DFT results

| compound | space group | case | functional | remark | result | lab value |
|---|---|---|---|---|---|---|
| Remeika phase La₃Ru₄Sn₁₃ | - | - | r²SCAN | - | N(EF) 0.43 per eV per atom | - |
| monoclinic LaUSe₄ | C2/m, no. 12 | - | r2SCAN+rVV10 | - | energy above the hull (EAH) 151 meV atom⁻¹; cohesive energy (E_coh) 5.16 eV atom⁻¹; density 6.14 g/cm³; ΔEf with SOC -1.668 eV atom⁻¹ | - |
| FeMn4 | I4/m | at 4 GPa | LDA | - | mean density of states in a window of roughly ±0.4 eV centred on EF 1.176 states/eV per atom; maximum atom-resolved spin moment 1.614 μB | - |
| monoclinic Tl₃PaSn₂S₆ | C2/m, no. 12 | - | r2SCAN+rVV10 shifted to the HSE06 gap | - | refractive index at 589 nm nearly normal to the ab plane 3.41; refractive index along the b axis at 589 nm 3.69; n(589 nm) at 4° from the a axis 3.69 | - |
| monoclinic Ta₂WTe₆ | C2/m, no. 12 | - | r2SCAN+rVV10 | - | ΔHf -0.3 eV atom⁻¹ | - |
| cubic Sc₆Ga₂O | Fm3̄m, no. 225 | - | PBEsol | - | V/N 18 A^3/atom | - |
| ScNi2Zn4 | I4/mmm | - | r²SCAN | - | 11 component of the elastic stiffness tensor in Voigt notation 194 GPa; 12 component of the elastic stiffness tensor in Voigt notation 132 GPa; 13 component of the elastic stiffness tensor in Voigt notation 57.9 GPa; 33 component of the elastic stiffness tensor in Voigt notation 274 GPa; 44 component of the elastic stiffness tensor in Voigt notation 47.3 GPa; 66 component of the elastic stiffness tensor in Voigt notation 66.8 GPa | - |
| hexagonal La₃LuBeS₇ | P6₃, no. 173 | at 300 K | r²SCAN | - | median mean free path of heat carriers 52 nm; median phonon group velocity (heat-carrying modes) 2.3 km s⁻¹; median lifetime of heat-carrying phonons 16 ps | - |
| orthorhombic Cs₂Te₃ | Cmc2₁, no. 36 | +2% uniaxial strain along [100], other dimensions held | r²SCAN | - | directional harmonic mean hole mass ⟨1/mh*⟩⁻¹ 1.390 m_0; E_strain 1.006 meV atom⁻¹; longitudinal stress in uniaxial tension (+) or compression (−) 0.383 GPa | - |
| tetragonal ScCrRu₂C | P4/mmm, no. 123 | - | r²SCAN | - | Vzz at the C nucleus -0.48 ×10²¹ V/m²; C quadrupolar asymmetry parameter ηQ 0.00 | - |
| YMgAu4 | C2/m | - | r²SCAN | metallic, and in good metals electrons carry most of the heat | bulk/shear modulus ratio 3.15; speed of longitudinal sound waves 3.38 km s⁻¹; shear sound velocity 1.59 km s⁻¹; average elastic wave velocity vm 1.79 km s⁻¹; Debye temperature θD 199 K; minimal lattice thermal conductivity (k_min) 0.51 W/m-K | - |
| monoclinic V₃WSe₈ | Cm, no. 8 | - | r2SCAN+rVV10 | - | vibrational Helmholtz energy A_vib at 50 K 35 meV atom⁻¹; vibrational Helmholtz energy A_vib at 100 K 32 meV atom⁻¹; vibrational Helmholtz energy A_vib at 200 K 16 meV atom⁻¹; vibrational Helmholtz energy A_vib at 298 K -11 meV atom⁻¹; vibrational Helmholtz energy A_vib at 600 K -136 meV atom⁻¹; vibrational Helmholtz energy A_vib at 1000 K -360 meV atom⁻¹ | - |
| tetragonal YTiAu₄ | P4/mmm, no. 123 | - | r²SCAN | - | Vzz at the Y nucleus -0.41 ×10²¹ V/m²; Y quadrupolar asymmetry parameter ηQ 0.00; Vzz at the Ti nucleus 0.50 ×10²¹ V/m²; Ti quadrupolar asymmetry parameter ηQ 0.00; absolute value of eQV_zz/h at the titanium nucleus 3.00 MHz; highest nuclear quadrupole resonance frequency of titanium 0.643 MHz | - |
| monoclinic Ag₂ZnGa₃ | C2/m, no. 12 | - | r²SCAN | - | B0 81 GPa | - |
| orthorhombic La₃ScO₆(010) | Amm2, no. 38 | 14.0 Å film | HSE06 | doubtful: the cell's symmetry or starting geometry may have kept it from a lower structure | surface energy 1.5 J/m2 | - |
| RbI2Br4 | Fddd | - | r2SCAN+rVV10 | - | visible light transmittance of a 10 nm film 85 %; spectral width of the indefinite-permittivity range 1.58 eV; mean ε2 over 800–2500 nm (interband only, no Drude term) 0.62 | - |
| orthorhombic Y₃ReO₇ | C222₁, no. 20 | - | r²SCAN | - | mean Y Bader volume 12.5 Å3; mean Re Bader volume 10.7 Å3; mean O Bader volume 13.8 Å3 | - |
| triclinic Ni₈ZnP₂ | P1̄, no. 2 | - | r²SCAN | - | 24 component of the elastic stiffness tensor in Voigt notation -1.5 GPa; 25 component of the elastic stiffness tensor in Voigt notation -10.9 GPa; 26 component of the elastic stiffness tensor in Voigt notation 11.9 GPa; 34 component of the elastic stiffness tensor in Voigt notation 11.3 GPa; 35 component of the elastic stiffness tensor in Voigt notation 14.8 GPa; 36 component of the elastic stiffness tensor in Voigt notation -0.6 GPa | - |
| NpP2BrO8 | P-1 | - | r²SCAN | - | nearest-neighbour P–O distance 1.51 Å; nearest-neighbour Br–O distance 2.06 Å; nearest-neighbour Np–O distance 2.12 Å | - |
| hexagonal LuAgPb | P6̄2m, no. 189 | - | r²SCAN | - | N(EF) 0.12 per eV per atom | - |
| hexagonal Al₃PAs₂ | P6₃mc, no. 186 | -1% uniaxial strain along [1-100] | r²SCAN | - | strain averaged over the two transverse directions 0.242 % | - |
| delafossite CuFeO₂ | R3̄m, no. 166 | - | r2SCAN+U+rVV10 | - | B0 163 GPa | bulk modulus = 156 GPa (3-layer polytype, powder, high-pressure XRD to 10 GPa) |
| monoclinic Zn₄O(AsO₄)₂ | P2₁/c, no. 14 | Si substituting for As, site 4e at 0.0 0.52 0.21, in the growth that favours it most | r2SCAN with HSE06 band edges | further charges may be stable | defect formation energy at the valence band maximum (q = +1) 2.77 eV; defect formation energy at the valence band maximum (q = 0) 1.91 eV; defect formation energy at the valence band maximum (q = -1) 3.09 eV | - |
| monoclinic Rb₃Y₂ScO₆ | C2/m, no. 12 | - | r²SCAN | - | nearest-neighbour Sc–O distance 2.19 Å; nearest-neighbour Y–O distance 2.30 Å; nearest-neighbour Rb–O distance 2.85 Å | - |